Calculated properties

Calculations on Ti2Ta3B6 in Amm2 (double counting: fixed, bands: pbesol, kelvin: 600) with PBEsol+DMFT at 600 K with a fixed double counting yield a magnetic ions' share of the states at the poorer edge of the gap by DMFT, taken as 0 if there is no gap or a wide band sets it of 0.00 % and an electronic heat capacity coefficient by DMFT of 5.20 mJ/(mol K²).
Calculations on rock-salt GaN in #225 with DFT-r2SCAN yield a vibrational entropy (50 K) of 1.2 J/(mol K), a vibrational entropy (100 K) of 7.8 J/(mol K), a vibrational entropy (200 K) of 24.4 J/(mol K), a vibrational entropy (298 K) of 38.8 J/(mol K), a vibrational entropy (600 K) of 69.4 J/(mol K) and a vibrational entropy (1000 K) of 93.8 J/(mol K). When GaN (P63mc) is measured, the standard entropy is 36.5 J/(mol K) (powder, 298 K, heat-capacity calorimetry).
With PET-OMat, harmonic, at constant volume, on a structure that the potential relaxed and DFT didn't, we obtain for FeLa2S4 in #119 a harmonic heat capacity at 298 K by a learned potential of 163.1 J/(mol K).
With DFT-r2SCAN, we obtain for Ag2InS3 in Fdd2 an energy above hull of 76 meV/atom, a cohesive energy of 3.18 eV/atom, a states at Fermi level of 0.48 per eV per atom, an unenhanced Sommerfeld coefficient of 6.78 mJ/(mol K²) and a density of 4.94 g/cm³.
With r²SCAN+rVV10, we obtain for AgBiCa2 in #123 an energy above hull of 128 meV/atom, a cohesive energy of 3.18 eV/atom, a states at Fermi level of 0.27 per eV per atom, an unenhanced Sommerfeld coefficient of 2.56 mJ/(mol K²), a density of 6.06 g/cm³ and a formation energy with spin-orbit coupling of -0.634 eV/atom.
With DFT-PBEsol, we obtain for MgAgAs-type GePtTi a mean linear thermal expansion coefficient at 300 K of 6.980 10⁻⁶/K, a mean Grüneisen parameter at 300 K of 1.588, a heat capacity at constant pressure at 300 K of 69.96 J/(mol K) and an entropy at 298.15 K of 91.05 J/(mol K).
Calculations on AgSc3Zr2 in #123 with DFT-r2SCAN yield an energy above hull of 44 meV/atom, a cohesive energy of 4.45 eV/atom, a states at Fermi level of 1.10 per eV per atom, an unenhanced Sommerfeld coefficient of 15.48 mJ/(mol K²) and a density of 5.23 g/cm³.
With r²SCAN+rVV10, we obtain for Ba2SbSnTe5 in #36 an energy above hull of 33 meV/atom, a cohesive energy of 3.60 eV/atom, a states at Fermi level of 0.24 per eV per atom, an unenhanced Sommerfeld coefficient of 5.13 mJ/(mol K²), a density of 5.79 g/cm³ and a formation energy with spin-orbit coupling of -1.015 eV/atom.
With PET-OMAD-S (machine-learned potential), we obtain for Hf2RhRu in #225 a lowest optical phonon at the zone centre (negative if imaginary) of 145.8 cm⁻¹, a mean linear thermal expansion coefficient at 300 K of 8.088 10⁻⁶/K, a mean Grüneisen parameter at 300 K of 1.908, a heat capacity at constant pressure at 300 K of 97.80 J/(mol K) and an entropy at 298.15 K of 153.68 J/(mol K).
Calculations on IrNb12Pt3 in #47 with DFT-r2SCAN yield an energy above hull of 0.0 meV/atom, a cohesive energy of 6.80 eV/atom, a states at Fermi level of 1.07 per eV per atom, an unenhanced Sommerfeld coefficient of 40.3 mJ/(mol K²), a density of 11.4 g/cm³ and a formation energy with spin-orbit coupling of -0.477 eV/atom.
Calculations on co-substituted Cu11Sb3 (Zn on 4/22 Cu sites, In on 2/6 Sb sites) with DFT-r2SCAN yield a volume change on forming from the elements of -9.39 %, a heat of formation of 0.0362 eV/atom and an energy above competing phases of 0.1027 eV/atom.
With DFT-r2SCAN, we obtain for PdSnZr4 in #124 an energy above hull of 79 meV/atom, a cohesive energy of 5.47 eV/atom, a states at Fermi level of 0.97 per eV per atom, an unenhanced Sommerfeld coefficient of 13.74 mJ/(mol K²), a density of 7.54 g/cm³ and a formation energy with spin-orbit coupling of -0.449 eV/atom.
Calculations on Pr2Zn17 in #194 with DFT-r2SCAN yield an energy above hull of 0.0 meV/atom, a states at Fermi level of 0.23 per eV per atom, an unenhanced Sommerfeld coefficient of 10.5 mJ/(mol K²) and a density of 7.61 g/cm³.
Calculations on NiPd4Zn3 in #123 with DFT-r2SCAN yield an energy above hull of 37 meV/atom, a cohesive energy of 3.63 eV/atom, a states at Fermi level of 0.49 per eV per atom, an unenhanced Sommerfeld coefficient of 9.20 mJ/(mol K²) and a density of 10.37 g/cm³.
Calculations on LiNa4Pa3S8 in #166 with DFT-r2SCAN yield an energy above hull of 39 meV/atom, a cohesive energy of 4.76 eV/atom, a states at Fermi level of 0.39 per eV per atom, an unenhanced Sommerfeld coefficient of 14.9 mJ/(mol K²), a density of 4.76 g/cm³ and a formation energy with spin-orbit coupling of -1.718 eV/atom.
Calculations on In2PdSr in #63 with DFT-r2SCAN yield a vibrational entropy (50 K) of 29.2 J/(mol K), a vibrational entropy (100 K) of 76.8 J/(mol K), a vibrational entropy (200 K) of 139.2 J/(mol K), a vibrational entropy (298 K) of 178.0 J/(mol K), a vibrational entropy (600 K) of 246.8 J/(mol K) and a vibrational entropy (1000 K) of 297.6 J/(mol K).